{"formula": "Bi6TiO8(PO4)2", "sg": "C2", "xc": "HSE06", "cell volume per atom [Å³/atom]": 14.1}
{"formula": "CsAuBr2", "sg": "C2/m", "xc": "PBEsol", "cell volume per atom [Å³/atom]": 54.2}
{"formula": "HgZn3STe3", "sg": "R3m, no. 160", "case": "(0001)-plane biaxial strain: +0.75%", "xc": "MS-B86bl", "cell volume per atom [Å³/atom]": 28.4}
{"formula": "Ti5Ge3C", "sg": "P6_3/mcm, no. 193", "xc": "r²SCAN", "cell volume per atom [Å³/atom]": 14.4}
{"formula": "CrIr2O7", "sg": "P2_1/c, no. 14", "xc": "r2SCAN+rVV10", "cell volume per atom [Å³/atom]": 10.6}
{"formula": "L21 TiFe2Ge", "xc": "LDA", "cell volume per atom [Å³/atom]": 11.4}
{"formula": "Pd3Bi2S2", "sg": "I2_13, no. 199", "xc": "r2SCAN+rVV10", "cell volume per atom [Å³/atom]": 20.7}
{"formula": "BaAg2Sn2", "sg": "P4/nmm, no. 129", "xc": "r²SCAN", "cell volume per atom [Å³/atom]": 26.9, "expt.": "BaAg2Sn2 (I4/mmm): volume 26.26 Å³/atom (diffraction)"}
{"formula": "InGa3As2Sb2", "sg": "Amm2, no. 38", "xc": "PBEsol+D3", "cell volume per atom [Å³/atom]": 27.1}
{"formula": "CuN3", "sg": "I41/a", "xc": "r2SCAN0", "cell volume per atom [Å³/atom]": 13.6}
{"formula": "NbMnRuRh", "sg": "F-43m, no. 216", "xc": "r²SCAN", "cell volume per atom [Å³/atom]": 14.9}
{"formula": "La4O4(O2)3", "sg": "C2/m, no. 12", "xc": "r2SCAN+rVV10", "cell volume per atom [Å³/atom]": 14.8}